DFT results

Within DFT (PBEsol), Mg3S2Se (space group I-4m2) is found to have a theoretical density of 2.525 g cm⁻³, a nearest-neighbor distance averaged over all atoms of 2.472 Å, a cell length a of 4.066 Å, a unit-cell edge length c of 17.19 Å and a ⟨d⟩ from the Mg site to its 4 NNs of 2.488 Å.
Within MACE-MPA-0 (machine-learned potential), RuCuTi2 (space group P4/mmm) (on the lattice of RuCuAl2) is found to have a lowest optical-branch frequency at the BZ center (negative for an imaginary mode) of 156.0 cm^-1.
Within r2SCAN meta-GGA, the Np-Au-Cd compound NpAu2Cd2 (space group C2/m) is found to have a theoretical density of 12.91 g cm⁻³, an E_coh of 3.06 eV atom⁻¹ and a density of states at the Fermi energy of 0.425 per eV per atom.
Within DFT (PBEsol), L12 MgAg3 (space group Pm-3m) (biaxial ε∥ = -0.8%, (001) plane) (remark: doubtful) is found to have an energy relative to the unstrained structure of 0.306 meV per atom.
Within r2SCAN meta-GGA, ordered Si0.5Ge0.5C3 (space group P-4m2) (1/1 superlattice) is found to have a heat of formation of 0.63 eV atom⁻¹.
Within r2SCAN meta-GGA, SrOs2O6 (space group Pmma) is found to have a computed lowest direct bandgap of 0.73 eV.
Within r2SCAN+rVV10, Ta3Te2 (tantalum telluride) (space group Cmme) is found to have a heat of formation of -0.20 eV atom⁻¹.
Within r2SCAN+rVV10, LaAlN2 (space group I-42d) is found to have a volume per atom of 14.0 Å³ per atom.
A two-dimensional structure of Sb2SeTe2 (space group R3m) (2L) was studied in PBE+D3(BJ), where its cleavage energy Ecl equals 0.51 J m⁻².
AlB2-type yttrium diboride (space group P6/mmm) was studied in DFT (PBEsol), where its cell length a equals 3.274 Å, its unit-cell edge length c equals 3.823 Å, its theoretical density equals 5.172 g cm⁻³, its nearest-neighbor distance averaged over all atoms equals 2.156 Å, its minimum distance from Y to its nearest neighbors equals 2.688 Å and its distance from Y to its farthest first-shell neighbor equals 2.688 Å. In the lab, YB2 (P6/mmm) shows a = 3.304, c = 3.846 Å (AlB2 type) and a density of 5.07 g/cm³ (AlB2 type, X-ray density).
Within r2SCAN meta-GGA, AcNiSn (space group Pnma) (no spin) is found to have a volume per atom of 24.3 Å³ per atom.
Fe4OS3 (space group P4mm) was studied in HSE06 hybrid DFT, where its computed lowest direct bandgap equals 1.89 eV.
RbSnBSe3 (space group Cm) was studied in r2SCAN+rVV10, where its theoretical density equals 4.00 g cm⁻³, its E_compound − E_competing phases equals 139 meV per atom and its E_coh equals 3.70 eV atom⁻¹.
Within PET-MAD-S 1.6 (machine-learned potential), CuAu-ordered Ga0.5Al0.5As (space group P-4m2) (biaxial ε∥ = +2.4%, (110) plane) is found to have a lattice thermal conductivity at 300 K, averaged over x, y and z of 38.45 W m-1 K-1, a phonon thermal conductivity κph in the plane normal to c at 300 K of 40.08 W m-1 K-1, a κL along the c axis at 300 K of 35.18 W m-1 K-1 and a direction-averaged lattice contribution to the thermal conductivity at 300 K with every element isotopically pure of 39.21 W m-1 K-1. In experiments on unstrained Ga0.5Al0.5As (alloy, F-43m), the thermal conductivity is 11 W/(m K) (alloy).
Within DFT (PBEsol), ordered Sn0.5Si0.5O2 (space group Cc) (remark: doubtful) is found to have a harmonic average of the effective mass of holes over crystal directions of 9.181 m_e.
Gallium at the silicon position in 3C-carborundum (1/16 substitution) was studied in MACE-MPA-0 (machine-learned potential), where its substitution energy E_sub equals 1.46 eV.
Within DFT (PBE), ZnSe (zinc monoselenide) is found to have a volume per atom of 23.5 Å³ per atom. In experiments on it, the volume is 22.55 Å³/atom (diffraction).
Within rev-vdW-DF2, BN (boron nitride) (space group P-6m2) (biaxial ε∥ = -3%, (0001) plane) is found to have a volume per atom of 8.3 Å³ per atom. In the lab, unstrained BN (F-43m) shows a volume of 5.91 Å³/atom (diffraction).
K2Y4Cu4Se9 (potassium yttrium copper selenide) (space group C2/m) was studied in r2SCAN+rVV10, where its theoretical density equals 5.21 g cm⁻³, its E_compound − E_competing phases equals 6 meV per atom and its E_coh equals 4.67 eV atom⁻¹.
Within r2SCAN meta-GGA, Mo2CoP2 (molybdenum cobalt phosphide) (space group Pnma) is found to have a theoretical density of 7.78 g cm⁻³, an E_compound − E_competing phases of 188 meV per atom, an E_coh of 4.98 eV atom⁻¹ and a density of states at the Fermi energy of 0.52 per eV per atom.
CoMn7O12 (cobalt manganese oxide) (space group C2/c) was studied in r2SCAN+U, where its theoretical density equals 5.04 g cm⁻³ and its E_compound − E_competing phases equals 6 meV per atom.
NaOsCl6 (sodium osmium chloride) (space group R-3) was studied in r2SCAN+rVV10, where its heat of formation equals -1.04 eV atom⁻¹.
TiPN3 (space group Cmcm) was studied in r2SCAN meta-GGA, where its heat of formation equals -0.91 eV atom⁻¹.
Within r2SCAN meta-GGA, NiPd3 (space group R-3m) is found to have a maximum local magnetic moment of 1.14 Bohr magnetons, a spontaneous magnetization of 0.39 T, an absolute DOS spin polarization at EF of 41 % and an energy by which FM order is favored over the best competing order of 8 meV per magnetic atom.
Within r2SCAN+rVV10, As2O (space group Pmn21) (remark: without LO-TO splitting) is found to have a highest Γ-point phonon frequency of 643 cm^-1.
HeLiBr (space group P63mc) was studied in HISS, where its band gap calculated with HISS equals 8.02 eV and its computed HISS minimum direct gap minus fundamental gap equals 0.00 eV.
Within r2SCAN+rVV10, Y2CoRuI (yttrium cobalt ruthenium iodide) (space group P63mc) is found to have a volume per atom of 24.1 Å³ per atom.
Within DFT-LDA, cubic trilithium antimonide (-1% strain applied along the [111] axis) is found to have an energy relative to the unstrained structure of 0.657 meV per atom and an axial stress under uniaxial loading (tensile positive) of -1.140 GPa.
Be3As2 (beryllium arsenide) (space group I-42d) was studied in an independent-particle absorption spectrum (r2SCAN+rVV10, shifted to HSE06's gap), where its photon energy at which the absorption coefficient reaches 1 μm⁻¹ equals 2.48 eV, its electronic contribution to the relative permittivity at the independent-particle level equals 9.90, its polarization anisotropy of the absorption onset equals 0.19 eV and its computed optical absorption edge minus bandgap equals 1.36 eV.
Mg4Sb2O9 (space group P-3c1) was studied in r2SCAN meta-GGA, where its theoretical density equals 4.98 g cm⁻³, its E_compound − E_competing phases equals -13 meV per atom and its E_coh equals 4.87 eV atom⁻¹.
Within HSE06@PBE, the (110) surface plane of InP (indium monophosphide) (16.6-Å-thick slab) is found to have a computed bandgap energy of 1.68 eV. Experiment gives bulk InP (F-43m) a band gap of 1.3 eV (300 K).
Within r2SCAN meta-GGA, ordered Ga0.5Al0.5P (space group P-4m2) (biaxial ε∥ = -1%, (001) plane) is found to have an electron effective mass m* of 0.46 m_e.